DFT results

Calculations on VNiSb [P4/nmm] with r²SCAN yield a formation energy relative to the convex hull of 6 meV atom⁻¹, a cohesive energy (E$_{coh}$) of 4.21 eV per atom, a Fermi-level density of states of 0.52 per eV per atom, a band-structure Sommerfeld coefficient γ$_{band}$ of 3.66 mJ/(mol K²), a D$_{calc}$ of 8.23 g/cm³ and a DFT+SOC formation energy of -0.251 eV per atom.

Calculations on Zr4Ni8AlGaSb2 [C2/m] with PBEsol+DMFT yield a Sommerfeld coefficient γ of 27.92 mJ/(mol K²).

With r²SCAN, we obtain for doubly substituted AuSb$_2$ (Au → Pt at 2 of 8 Au sites, Sb → Ga at 3 of 16 Sb sites) a relative volume change upon formation from the pure elements of -6.40 %, an energy of formation ΔE$_f$ of -0.183 eV/atom and a reaction energy for formation from competing phases of 0.035 eV/atom.

With PBEsol+DMFT, we obtain for Ti$_4$Co$_2$AgIn$_4$ [P2/m] a Sommerfeld coefficient γ of 22.34 mJ/(mol K²).

Measurements on TbTe (Fm-3m) find a standard entropy of 109.9 J/(mol K) (powder, 298 K, EMF of concentration cells). Calculations on rocksalt TbTe (element: Te) with r2SCAN+rVV10, harmonic yield a r2SCAN first phonon gap ω$_{top}$/ω$_{bottom}$ (no gap = 1) of 1.43, a r2SCAN ZPE of 18.4 meV atom⁻¹, a vibrational contribution to the entropy at 298 K using the r²SCAN functional of 95.6 J/(mol K), a mean vibration frequency of tellurium atoms with the r²SCAN meta-GGA of 119 cm-1 and a tellurium mean force constant ⟨F⟩ calculated with r2SCAN of 120 N/m.

Calculations on NiGe [P4/nmm] with PBEsol+DMFT yield a Sommerfeld coefficient γ of 1.652 mJ/(mol K²).

With PBEsol+DMFT, we obtain for YPdGa$_2$ [Cmcm] a Sommerfeld coefficient γ of 4.020 mJ/(mol K²).

With PBEsol+DMFT at 600 K with a fixed double counting, we obtain for L12 Ni$_3$Ge [Pm$\bar{3}$m] a relative DMFT spectral weight of the magnetic ions at the poorer gap edge (taken as 0 for no gap or a gap set by a wide band) of 0.00 % and an electronic heat capacity coefficient by DMFT of 8 mJ/(mol K²).